With DFT-r2SCAN, we obtain for Sc4NiRu2In intermetallic (space group R-3m) a V/N of 17.5 Å³ per atom. Calculations on W2MoCrN4 (tungsten molybdenum chromium nitride) (space group P-6) with DFT-PBEsol yield a V/N of 9.4 Å³ per atom. With DFT-r2SCAN, we obtain for MgLa2TiO6 (magnesium lanthanum titanium oxide) (space group R-3) a V/N of 12.1 Å³ per atom. As measured, MgLa2TiO6 (P21/c) has a volume of 12.10 Å³/atom (diffraction). Calculations on CdBi3N (cadmium bismuth nitride) (space group Pm-3m) with AM05 yield a V/N of 23.9 Å³ per atom. Calculations on Rh4Zn2InSn intermetallic (space group P4/mmm) with DFT-r2SCAN yield a V/N of 14.9 Å³ per atom. With DFT-r2SCAN, we obtain for a substitutionally disordered alloy of Cu2Zn0.75Mn0.25SiS4 (space group Pmn21) a V/N of 18.0 Å³ per atom. Calculations on SrAcAgS3 (strontium actinium silver sulfide) (space group Cmcm) with r²SCAN+rVV10 yield a V/N of 25.9 Å³ per atom. Calculations on B2Ce3N4 (space group Immm) with DFT-r2SCAN yield a V/N of 13.0 Å³ per atom. As measured, it has a volume of 13.40 Å³/atom (diffraction). Calculations on Mg2HgS3 (magnesium mercury sulfide) (space group Fdd2) with DFT (LDA) yield a V/N of 22.7 Å³ per atom. With DFT-PBEsol, we obtain for Cu8Ag intermetallic (space group I4/mmm) a V/N of 11.9 Å³ per atom. Calculations on CsMgBi intermetallic (space group P4/nmm) with DFT-HSE06 yield a V/N of 38.8 Å³ per atom. Calculations on C20H18 (space group C2) (at 1.5 GPa) with r²SCAN+D3(BJ) yield a V/N of 7.9 Å³ per atom. As measured, C20H18 (C2) at ambient pressure has a volume of 9.16 Å³/atom (130 K, diffraction). Calculations on YRhNi intermetallic (space group Imma) with r²SCAN+rVV10 yield a V/N of 16.1 Å³ per atom. With DFT-r2SCAN, we obtain for EuIrAgH6 (europium iridium silver hydride) (space group F-43m) a V/N of 10.4 Å³ per atom. Calculations on Zr2TiN4 (space group Pnma) with DFT-r2SCAN yield a V/N of 13.5 Å³ per atom. Calculations on CrPd12Sn3 intermetallic (space group P4/mmm) with DFT-r2SCAN yield a V/N of 15.7 Å³ per atom. Calculations on Cs2Ag2TiTe4 (space group C222) with DFT-PBEsol yield a V/N of 34.2 Å³ per atom. With r²SCAN+U, we obtain for rubidium hexafluorocobaltate(III) (space group C2/m) a V/N of 18.2 Å³ per atom. With rev-vdW-DF2, we obtain for Sr2RuGa intermetallic (space group R3m) ((0001)-plane biaxial strain: +1.5%) a V/N of 33.0 Å³ per atom. Calculations on HfTeS4 (space group C2/m) with HSE06+D3(BJ) yield a V/N of 22.2 Å³ per atom. With DFT-r2SCAN, we obtain for HfMnC (hafnium manganese carbide) (space group P-62m) a V/N of 11.1 Å³ per atom. With r²SCAN+U, we obtain for K2CoCl2F4 (space group C2/m) a V/N of 18.5 Å³ per atom. Calculations on Ba12RhAu6 intermetallic (space group R-3) with DFT-r2SCAN yield a V/N of 42.9 Å³ per atom. Calculations on strontium hydroxide (space group Pnma) with rev-vdW-DF2 yield a V/N of 11.6 Å³ per atom.